First-principles data

When HfZr2GeO8 (space group C2/m) is calculated with PBE0, the calculated Eg^dir is 4.597 eV. We ran DFT (r2SCAN) on SiN₂ (space group Pa3̄, No. 205) (+1.2% uniaxial strain along [001]) and found that its calculated Eg^dir is 6.261 eV. We ran hybrid DFT (HSE06) on Cd2Zn5Te7 (space group R3m) and found that its calculated Eg^dir is 1.789 eV. When InB3N4 (space group P-43m) (at 12 GPa) is calculated with M06-SX, the calculated Eg^dir is 5.103 eV. When InGaP2 (space group P3m1) (at 1.5 GPa) is calculated with hybrid DFT (HSE06), the calculated Eg^dir is 1.552 eV. Experimentally, Ga0.5In0.5P (alloy, F-43m) at ambient pressure has a band gap of 1.9 eV (298 K, direct, random alloy (disordered Ga/In)). We ran RS-DDH on the lutetium bismuth oxide Lu₃BiO₆ (space group R3̄, No. 148) and found that its calculated Eg^dir is 4.264 eV. We ran PBE0 on Cd₂Mg₄S₅Se (space group P3m1, No. 156) (+4.5% shear strain between [11-20] and [0001]) and found that its calculated Eg^dir is 2.970 eV. When the (010) facet of calcium tin telluride Ca₂SnTe₃ (space group Immm, No. 71) (9.5 Å film) is calculated with HISS, the calculated Eg^dir is 1.949 eV. When the (100) facet of K₂CdGeSe₄ (space group I4̄2m, No. 121) (4.0 Å film) is calculated with hybrid DFT (HSE06), the calculated Eg^dir is 3.146 eV. We ran MVS on AlB₄N₅ (space group I4̄m2, No. 119) and found that its calculated Eg^dir is 4.364 eV. When Mg₅ZnS₂Te₄ (space group P3m1, No. 156) (+1.2% biaxial strain in the (0001) plane) is calculated with DFT (r2SCAN), the calculated Eg^dir is 2.276 eV. When Mg2Si (space group Fm-3m) (+2% biaxial strain in the (111) plane) is calculated with PBEsol+D3(BJ) (remark: doubtful: the gap is so narrow that the bands may be crossed or inverted), the calculated Eg^dir is 1.808 eV. Experiment gives unstrained Mg2Si (Fm-3m) a smallest direct gap of 2.17 eV (roughly, at 77 K, by reflectivity). When the tin zinc oxide SnZnO₂ (space group P2₁/m, No. 11) (at 15 GPa) is calculated with r²SCAN+rVV10 (remark: doubtful: the gap is so narrow that the bands may be crossed or inverted), the calculated Eg^dir is 0.833 eV. When InGeTe₃ (space group P3̄1m, No. 162) is calculated with GLLB-SC, the calculated Eg^dir is 1.188 eV. We ran B3LYP on the lithium actinium iron hydride LiAcFeH₆ (space group P3m1, No. 156) (-0.5% uniaxial strain along [0001]) and found that its calculated Eg^dir is 3.127 eV. We ran QSGW on BaPtO₃ (barium platinate) (space group Cmcm, No. 63) and found that its calculated Eg^dir is 3.036 eV. We ran PBE0 on CdZnSSe (space group R3m, No. 160) (-1.5% uniaxial strain along [0001]) and found that its calculated Eg^dir is 2.385 eV. Experiment gives Cd0.5Zn0.5S0.5Se0.5 (wurtzite, P63mc) a band gap of 2.43 eV (film, 300 K, optical transmission). We ran HISS+SOC on the (010) facet of strontium palladium oxide Sr₂PdO₄ (space group Pbam, No. 55) (4.9 Å film) and found that its calculated Eg^dir is 2.959 eV. We ran HSE06+D3(BJ) on α-vanadium pentoxide (space group Pmmn, No. 59) and found that its calculated Eg^dir is 3.864 eV. Experiment gives it a smallest direct gap of 2.3 eV (powder, diffuse reflectance). We ran HISS on the (112̄0) facet of Ca₂NH (calcium nitride hydride) (space group R3̄m, No. 166) (10.6 Å film) and found that its calculated Eg^dir is 2.216 eV. When the potassium rubidium indium chloride KRb₂InCl₆ (space group R3̄, No. 148) (on the lattice of Cs2KInCl6) is calculated with TPSSh, the calculated Eg^dir is 4.898 eV. We ran r²SCAN+rVV10 on r-boron monosulfide (space group R3̄m, No. 166) and found that its calculated Eg^dir is 3.418 eV. When the potassium sodium zinc arsenide KNaZn₂As₂ (space group P3̄m1, No. 164) (on the lattice of KNaZn2P2) is calculated with DD-PBE0, the calculated Eg^dir is 1.256 eV. When an atomically thin sheet of hafnium tin selenide HfSnSe₄ (space group P2₁/m, No. 11) (1 layer) is calculated with DFT (LDA), the calculated Eg^dir is 1.116 eV. When the barium hafnium oxide Ba₆HfO₈ (space group Fm3̄m, No. 225) is calculated with HSEsol, the calculated Eg^dir is 3.733 eV. When Cs₂ZrF₆ (cesium hexafluorozirconate) (space group P3̄m1, No. 164) (on the lattice of Cs2TiF6) is calculated with hybrid DFT (HSE06), the calculated Eg^dir is 9.151 eV. When AgH₂PO₄ (space group Fdd2, No. 43) is calculated with hybrid DFT (HSE06), the calculated Eg^dir is 4.996 eV. We ran HSE12s on the hafnium zirconium sulfide HfZrS₄ (space group C2/m, No. 12) (-3% uniaxial strain along [010]) and found that its calculated Eg^dir is 1.516 eV. When chalcopyrite magnesium silicon arsenide (-1.5% biaxial strain in the (001) plane) is calculated with B3PW91, the calculated Eg^dir is 2.429 eV, the total energy per atom referenced to zero strain is 2.699 meV/atom and the average in-plane stress (tensile positive) is -1.226 GPa. In the lab, unstrained MgSiAs2 (I-42d) shows an optical gap of 1.83 eV (at an unstated temperature). When Zn₂Al₂N₂SO (space group Pm, No. 6) is calculated with hybrid DFT (HSE06), the calculated Eg^dir is 2.102 eV and the direction-averaged hole mass mh (harmonic mean) is 0.559 m_e. We ran GW (G₀W₀@HSE06) on the sodium selenide Na₂Se₅ (space group C2/m, No. 12) (+0.75% shear strain between [001] and [010]) and found that its calculated Eg^dir is 1.939 eV and its median of the optical transition energies is 3.811 eV. We ran hybrid DFT (HSE06) on the rubidium silver oxide RbAgO₂ (space group Pmmm, No. 47) (on the lattice of KAgO2) and found that its calculated Eg^dir is 3.004 eV.